DFT results

Ca6HfO8 (space group Fm-3m); r2SCAN; density 4.20 g/cm³; energy above competing phases 12 meV/atom; cohesive energy 6.12 eV/atom
Ag2HgGeS4 (space group I-42m, No. 121), ε_biax = -3% in the (001) plane; PET-OMAD-S (machine-learned potential) (remark: without LO-TO splitting); top optical phonon 376 cm⁻¹
Ca3SmSb3 (space group Cc); r²SCAN+rVV10; electron mass (along b) 1.2 m_e; electron mass (at 15° from the normal to the bc plane) 1.2 m_e; electron mass (at 15° from c) 1.9 m_e
ilmenite-type magnesium metagermanate, -1.5% strain applied along the [1-100] axis; PET-OMAD-S (machine-learned potential); volume 10 Å³ per atom [observed: unstrained MgGeO3 (R-3): volume 9.67 Å³/atom (diffraction)]
Si0.76La0.24O0.788N0.728 glass; r²SCAN+rVV10 (remark: a learned potential made the glass); Cahill-Pohl minimum thermal conductivity at 300 K 1.1 W/(m K); Cahill-Pohl minimum thermal conductivity at high temperature 1.3 W/(m K); longitudinal speed of sound 6.19 km/s; transverse speed of sound 3.40 km/s
AgC3N2H6S (space group P-1), self-trapped hole; r²SCAN+rVV10; trapping energy 0.28 eV; level above valence band 0.61 eV; distortion energy 0.33 eV
LaGaSe2 (space group Cm, No. 8), 300 K; r²SCAN+rVV10; cubic forces at classical thermal displacements percent of harmonic 19; four phonon percent of heat carrying phonons scattering 6; tunnelling percent of conductivity 5
zirconium diselenide (space group R-3m, No. 166), under 2 GPa pressure; r²SCAN+rVV10; volume 25 Å³ per atom
YCuOSe (space group P4/nmm, No. 129); r2SCAN; bulk modulus 91 GPa
C12H17Cl2NO4 (space group P-1); r²SCAN+rVV10; volume 9 Å³ per atom
Ba3YRhO6 (space group R-3c, No. 167), 300 K; r2SCAN; cubic forces at classical thermal displacements percent of harmonic 15; four phonon percent of heat carrying phonons scattering 4; tunnelling percent of conductivity 6
MgAgInSn (space group Cm, No. 8); r2SCAN; states at Fermi level with spin-orbit coupling 0.31 per eV per atom
Rb2NdPuTe4 (space group P2/m, No. 10); r²SCAN+rVV10; energy of formation -1.6 eV per atom
praseodymium ruthenate (space group Fd-3m, No. 227); r2SCAN (remark: 4f levels left out); energy above hull 12 meV/atom; density 6.96 g/cm³; net moment without 4f moments 0.00 μB per formula unit
2H-tungsten diselenide (space group P63/mmc, No. 194); r²SCAN+rVV10; energy of formation -0.6 eV per atom [observed: formation enthalpy -185.3 kJ/mol (298 K)]
cadmium selenide (space group P63mc, No. 186), electron transport; r²SCAN+SOC; Seebeck coefficient at 600 K (doping 1e+18 per cm³) -295 μV/K; Seebeck coefficient at 600 K (doping 1e+19 per cm³) -126 μV/K
Hg0.125Mg0.875S/Ge0.96875Sn0.03125 on Ge(110); HSE06+SOC (remark: this method failed a lab check: barrier for electrons); electron barrier from the first layer into the second -0.132 eV
Y5Mg4Zr (space group P4/mmm); r2SCAN (remark: metallic, and in good metals electrons carry most of the heat); bulk over shear modulus 1.76; longitudinal sound speed 4.62 km/s; transverse sound speed 2.62 km/s; mean sound speed 2.92 km/s; Debye temperature 287 K; minimum lattice thermal conductivity 0.60 W/(m K)
ZrGeO4(001) covered by MoP2(010); r²SCAN+rVV10 with HSE06 band edges (remark: this method failed a lab check: a barrier's change between two metals on one substrate); electron barrier 1.34 eV; hole barrier 4.48 eV
Ca3SeS2 (space group P-3m1), (10-10) surface, ending in half a plane of CaSe over CaS, from the bulk band edges; HSE06; surface ionization energy 5.3 eV
TiGeSi (space group C2/c, No. 15), Ti 2p core level, reference: titanium, in space group 194; r2SCAN; binding energy from the Fermi level 453.64 eV; binding energy shift -0.16 eV; initial state part of the shift -0.28 eV; screening part of the shift 0.11 eV
Ba2P (space group P-3m1, No. 164); r²SCAN+rVV10; calculated band gap 0.0 eV
ordered In0.25Ga0.75Sb (space group P-43m, No. 215); GW (G₀W₀@HSE06); calculated band gap 0.6 eV [observed: In0.25Ga0.75Sb (alloy, F-43m): band gap 0.5 eV (polycrystal, 300 K, electrical and optical)]
Sc8MgIr2 (space group C2/m, No. 12); r2SCAN; states at the Fermi level per eV per atom of its element (Sc 3d) 0.83; states at the Fermi level per eV per atom of its element (Ir 5d) 0.22